DFT results

HSE06 run on Mg2LaZnHg (space group Cmcm) finished: volume = 24.5 Å³/atom
r2SCAN with HSE06's shift run on amorphous hafnium scandium oxide (Sc/(Hf+Sc) = 0.45) (remark: a learned potential made the glass) finished: calculated Tauc gap = 5.36 eV, refractive index at 633 nm = 2.101
r2SCAN+D3(BJ)-ATM run on KO (space group Cmce) finished: volume = 18.5 Å³/atom; vs measured: volume = 19.10 Å³/atom (diffraction)
r2SCAN run on Cs2RbMgF6 (space group Fm-3m) finished: nearest neighbours (Mg–F) = 1.97 Å, nearest neighbours (Rb–F) = 2.67 Å, nearest neighbours (Cs–F) = 3.30 Å
r2SCAN shifted to the HSE06 gap run on Sr2(BO3)Br (space group P-3m1) finished: refractive index at long wavelengths = 1.71, electronic permittivity = 2.93, refractive index at 589 nm = 1.73, birefringence at long wavelengths = 0.020, birefringence at 589 nm = 0.022, Abbe number = 50
LDA run on AuBi3O6 (space group P2/m) (remark: doubtful: it includes the strain energy of another functional's geometry) finished: formation energy = -1.27 eV/atom
r2SCAN+D3(BJ) run on RbLi2F3 (space group I4/mmm) finished: mean electron effective mass = 0.57 m_e
r2SCAN, from the Fermi surface run on Ga2MoS2 (space group P63/mmc) finished: mean plasma frequency = 5.64 eV
r2SCAN run on ZrTaB2 (space group Amm2) finished: field gradient Vzz (Zr) = -2.74 ×10²¹ V/m², field gradient's asymmetry (Zr) = 0.33, quadrupole coupling size (Zr) = 11.6 MHz, highest NQR line (Zr) = 3.42 MHz, field gradient Vzz (Ta) = -12.0 ×10²¹ V/m², field gradient's asymmetry (Ta) = 0.02
r2SCAN run on aluminium antimonate (space group Cmmm) finished: formation energy = -2.31 eV/atom
r2SCAN run on CoAuBi3 (space group P21/m), (001) biaxial strain, ε∥ = +2%, ε⊥ = 0 finished: mean distance to the nearest neighbour = 2.754 Å, shortest distance from Bi to its first shell of neighbours = 2.687 Å, longest distance from Bi to its first shell of neighbours = 3.065 Å
r2SCAN+rVV10 run on Cd2GeSiAs4 (space group I-4) finished: electrons per atom (filled shells, As 4s) = 1.7, band centre from the valence band top (filled shells, As 4s) = -10.93 eV, electrons per atom (filled shells, As 4p) = 4.0, band centre from the valence band top (filled shells, As 4p) = -2.83 eV
r2SCAN+U run on sarcopside-type Co3(PO4)2 (space group P21/c), at 300 K finished: lattice thermal conductivity within one 100 nm grain (a) = 3.0 W/(m K), lattice thermal conductivity within one 100 nm grain (b) = 3.9 W/(m K), lattice thermal conductivity within one 100 nm grain (c) = 2.9 W/(m K)
r2SCAN+rVV10 run on Ba2Y3Te6 (space group C2/m) finished: shear modulus = 22 GPa, Young's modulus = 55 GPa
HSE06 run on Bi2Si3O9 (space group P63/m), at 8 GPa finished: calculated band gap = 4.96 eV
r2SCAN shifted to the HSE06 gap run on Na3Bi2SbS6 (space group C2/m) finished: refractive index at long wavelengths = 2.93, electronic permittivity = 8.60, refractive index at 589 nm = 3.37, birefringence at long wavelengths = 0.255, birefringence at 589 nm = 0.370, onset of direct absorption at 1 per μm = 2.26 eV
r2SCAN+rVV10 run on magnesium fluorosulfate (space group P-3) finished: mean Bader charge (Mg) = 1.80 e, mean Bader charge (S) = 4.14 e, mean Bader charge (O) = -1.44 e, mean Bader charge (F) = -0.73 e
r2SCAN+rVV10 run on cubic LaS(100) on hexagonal Nb4AlC3(0001) finished: work of separation = 1.89 J/m², shortest distance across = 2.70 Å, contact potential = -2.58 eV
r2SCAN run on La2MgO2Se2 (space group P-4m2) finished: electron Frohlich coupling = 2.49, electron polaron binding = 98 meV, hole Frohlich coupling = 3.16, hole polaron binding = 125 meV, mean longitudinal polar phonon = 38 meV
r2SCAN+SOC run on MgPSe2S (space group C2/m), valence-band holes finished: Seebeck coefficient at 600 K (doping 1e+18 per cm³) = 663 μV/K, Seebeck coefficient at 600 K (doping 1e+19 per cm³) = 465 μV/K, Seebeck coefficient at 600 K (doping 1e+20 per cm³) = 269 μV/K, Seebeck coefficient at 600 K (doping 1e+21 per cm³) = 90 μV/K
G0W0 with spin-orbit coupling run on Cs2GeI4 (space group I4/mmm) finished: calculated band gap = 1.43 eV
r2SCAN+U run on Tl2CeBr5 (space group Pnma) finished: energy above hull = 0.0 meV/atom, density = 5.93 g/cm³
r2SCAN+U run on Sr4Y2Cu4Fe2O15 (space group Fmmm) finished: elastic constant (C44) = 53.2 GPa, elastic constant (C55) = 48.1 GPa, elastic constant (C66) = 100 GPa
r2SCAN run on Sr2Ge3O8 (space group C2/m), (31-1) face, terminated by O over O and Ge finished: surface energy = 0.61 J/m2
r2SCAN run on ZrPd2Zn3 (space group P4mm) finished: resistivity times mean free path along worst axis = 19.0 ×10⁻¹⁶ Ω m², spin polarisation of current = -7 %
r2SCAN run on CuTaNbSb3 (space group I212121) finished: lattice constant a = 5.322 Å, lattice constant b = 5.322 Å, lattice constant c = 16.76 Å, density = 9.835 g/cm³, mean distance to the nearest neighbour = 2.791 Å
r2SCAN run on VFe4Pt (space group F-43m) finished: states at the Fermi level per eV per atom of its element (V 3d) = 0.85, states at the Fermi level per eV per atom of its element (Fe 3d) = 0.44, states at the Fermi level per eV per atom of its element (Pt 5d) = 0.30
r2SCAN run on MnNiZn2 (space group Fm-3m) finished: states at the Fermi level = 0.36 per eV per atom
r2SCAN+U+rVV10 run on Tl3NiCl6 (space group P21/c) finished: plasma frequency = 0.90 eV, rms Fermi velocity = 2.45 ×10⁵ m/s, resistivity times mean free path = 161 ×10⁻¹⁶ Ω m², lowest plasma frequency = 0.86 eV, highest plasma frequency = 0.92 eV, resistivity times mean free path along best axis = 155 ×10⁻¹⁶ Ω m²
r2SCAN run on Ru3Si (space group P4/mmm), (100) face, terminated by Ru (out of RuSi) over 2 Ru finished: work function = 4.68 eV
r2SCAN run on Pr2Fe2O3Se2 (space group I4/mmm) finished: shear modulus = 46.6 GPa, Young's modulus = 119 GPa, Poisson ratio = 0.28, density = 6.48 g/cm³, hydrostatic bulk modulus = 81.6 GPa, universal anisotropy index = 0.59
r2SCAN+U run on CaCd2NpO6 (space group R3) finished: energy above hull = 34 meV/atom, density = 7.02 g/cm³